Calculated properties

Q: What does DFT-r2SCAN give for CoNiRh14 (space group Amm2)?
A: The energy above hull is 37 meV/atom, the cohesive energy is 5.31 eV/atom, the states at Fermi level is 1.23 per eV per atom, the unenhanced Sommerfeld coefficient is 46.4 mJ/(mol K²) and the density is 12 g/cm³.

Task: estimate the DFT-r2SCAN result for WCo4Ni15 (space group P4/mmm).
Answer: energy above hull 45 meV/atom, cohesive energy 4.81 eV/atom, states at Fermi level 1.07 per eV per atom, unenhanced Sommerfeld coefficient 50.6 mJ/(mol K²), density 9.93 g/cm³ and formation energy with spin-orbit coupling 0.020 eV/atom

Q: What does r²SCAN+rVV10 give for melt-quenched amorphous SiO₂–TiO₂ (93 mol% SiO₂, 7 mol% TiO₂) (remark: a learned potential made the glass; the cells have voids)?
A: The vibrational entropy at 300 K is 1.72 k_B per atom and the zero-point energy is 103 meV/atom.

Q: What does DFT-r2SCAN give for ThPa4O10 (space group R-3m)?
A: The energy above hull is 10 meV/atom, the cohesive energy is 7.89 eV/atom, the states at Fermi level is 0.34 per eV per atom, the unenhanced Sommerfeld coefficient is 12.2 mJ/(mol K²), the density is 10.6 g/cm³ and the formation energy with spin-orbit coupling is -3.912 eV/atom.

In experiments on NiSi (Pnma), the Sommerfeld coefficient is 1.73 mJ/(mol K²).
Task: estimate the r²SCAN with the coupling to phonons result for B2 NiSi (space group Pm-3m).
Answer: Sommerfeld coefficient γ in r2SCAN, with any correction for spin-orbit coupling 1.48 mJ/(mol K²)

Q: What does DFT-PBEsol give for VSe (space group P-6m2)?
A: The lowest optical phonon at the zone centre (negative if imaginary) is 303.6 cm⁻¹, the mean linear thermal expansion coefficient at 300 K is 9.489 10⁻⁶/K, the thermal expansion coefficient across the c axis at 300 K is 8.714 10⁻⁶/K, the thermal expansion coefficient along the c axis at 300 K is 11.04 10⁻⁶/K, the mean Grüneisen parameter at 300 K is 1.656 and the heat capacity at constant pressure at 300 K is 47.02 J/(mol K).

Task: estimate the a learned potential, harmonic, on a structure that the potential relaxed and DFT didn't result for PbReO3F3 (space group R3).
Answer: ratio of the lowest phonon gap's upper edge to its lower (1 if there is no gap) by a learned potential 1.05, zero-point energy by a learned potential 61.0 meV per atom and vibrational entropy at 298 K by a learned potential 214.4 J/(mol K)

Q: What does r²SCAN+rVV10 give for Sr3Al2P4 (space group Pnnm)?
A: The vibrational entropy (50 K) is 22.5 J/(mol K), the vibrational entropy (100 K) is 78.3 J/(mol K), the vibrational entropy (200 K) is 182.7 J/(mol K), the vibrational entropy (298 K) is 259.2 J/(mol K), the vibrational entropy (600 K) is 407.7 J/(mol K) and the vibrational entropy (1000 K) is 520.2 J/(mol K).

Q: What does DFT-r2SCAN give for Sr4Au5Zn2 (space group P2/m)?
A: The energy above hull is 58 meV/atom, the cohesive energy is 3.13 eV/atom, the states at Fermi level is 0.43 per eV per atom, the unenhanced Sommerfeld coefficient is 11.1 mJ/(mol K²), the density is 8.46 g/cm³ and the formation energy with spin-orbit coupling is -0.650 eV/atom.

Experiment gives Ni2B (I4/mcm) a density of 7.9 g/cm³ (298 K).
Task: estimate the DFT-r2SCAN result for Ni2B (space group C2/m).
Answer: energy above hull 62 meV/atom, cohesive energy 5.39 eV/atom, states at Fermi level 0.43 per eV per atom, unenhanced Sommerfeld coefficient 3.06 mJ/(mol K²) and density 8.00 g/cm³

Task: estimate the PBEsol+DMFT result for Al3Co (space group Immm).
Answer: electronic heat capacity coefficient γ 3.748 mJ/(mol K²)

Q: What does DFT-r2SCAN give for Heusler Ru2MnGe?
A: The isochoric heat capacity (50 K) is 17.2 J/(mol K), the isochoric heat capacity (100 K) is 55.2 J/(mol K), the isochoric heat capacity (200 K) is 84.4 J/(mol K), the isochoric heat capacity (298 K) is 92.4 J/(mol K), the isochoric heat capacity (600 K) is 98.0 J/(mol K) and the isochoric heat capacity (1000 K) is 99.2 J/(mol K).

Task: estimate the a learned potential, harmonic, at constant volume, without any electrons' part, on a structure that the potential relaxed and DFT didn't result for Hf4NiSi (space group I422).
Answer: harmonic heat capacity at 298 K by a learned potential 141.6 J/(mol K)

Q: What does DFT-r2SCAN give for ZrVMo (space group Imma)?
A: The energy above hull is 0.0 meV/atom, the cohesive energy is 5.43 eV/atom, the states at Fermi level is 0.96 per eV per atom, the unenhanced Sommerfeld coefficient is 6.81 mJ/(mol K²) and the density is 7.59 g/cm³.

Task: estimate the DFT-r2SCAN result for MgZrRh (space group Pnma).
Answer: energy above hull 34 meV/atom, cohesive energy 4.83 eV/atom, states at Fermi level 0.66 per eV per atom, unenhanced Sommerfeld coefficient 4.65 mJ/(mol K²) and density 6.54 g/cm³

Q: What does r²SCAN+U give for NiGaO3 (space group P-1)?
A: The isochoric heat capacity (50 K) is 7.0 J/(mol K), the isochoric heat capacity (100 K) is 29.0 J/(mol K), the isochoric heat capacity (200 K) is 69.0 J/(mol K), the isochoric heat capacity (298 K) is 91.5 J/(mol K), the isochoric heat capacity (600 K) is 114.5 J/(mol K) and the isochoric heat capacity (1000 K) is 121.0 J/(mol K).

Q: What does PBEsol+DMFT give for ReMoPAs3 (space group Cm)?
A: The electronic heat capacity coefficient γ is 7.350 mJ/(mol K²).

Q: What does PBEsol+DMFT give for the (100) WRu4Al3 surface (space group I4/mmm) (6.4 Å thick film)?
A: The electronic heat capacity coefficient γ is 13.848 mJ/(mol K²).

Task: estimate the PBEsol+DMFT result for ZrNbMoN3 (space group P6_322).
Answer: electronic heat capacity coefficient γ 4.626 mJ/(mol K²)

Task: estimate the DFT-r2SCAN result for BaAg2GeS4 (space group I222).
Answer: vibrational entropy (50 K) 56.0 J/(mol K), vibrational entropy (100 K) 127.2 J/(mol K), vibrational entropy (200 K) 231.2 J/(mol K), vibrational entropy (298 K) 302.4 J/(mol K), vibrational entropy (600 K) 436.0 J/(mol K) and vibrational entropy (1000 K) 536.8 J/(mol K)

Q: What does r²SCAN, harmonic, at constant volume give for Mn3Co4Ge (space group I4/mmm)?
A: The harmonic heat capacity at 298 K by r2SCAN is 180.0 J/(mol K).

Q: What does r²SCAN+rVV10 give for Tl2InNpS4 (space group P2/m)?
A: The energy above hull is 52 meV/atom, the cohesive energy is 4.13 eV/atom, the states at Fermi level is 0.12 per eV per atom, the unenhanced Sommerfeld coefficient is 2.24 mJ/(mol K²), the density is 7.20 g/cm³ and the formation energy with spin-orbit coupling is -0.985 eV/atom.

Task: estimate the r²SCAN+rVV10 result for Ca(NH3)2(BH4)2 (space group Pbcn).
Answer: isochoric heat capacity (50 K) 36 J/(mol K), isochoric heat capacity (100 K) 95 J/(mol K), isochoric heat capacity (200 K) 165 J/(mol K), isochoric heat capacity (298 K) 203 J/(mol K), isochoric heat capacity (600 K) 287 J/(mol K) and isochoric heat capacity (1000 K) 355 J/(mol K)

Q: What does DFT-r2SCAN give for Zr6PtO (space group P-1)?
A: The energy above hull is 107 meV/atom, the cohesive energy is 6.30 eV/atom, the states at Fermi level is 0.90 per eV per atom, the unenhanced Sommerfeld coefficient is 17.04 mJ/(mol K²), the density is 8.13 g/cm³ and the formation energy with spin-orbit coupling is -0.967 eV/atom.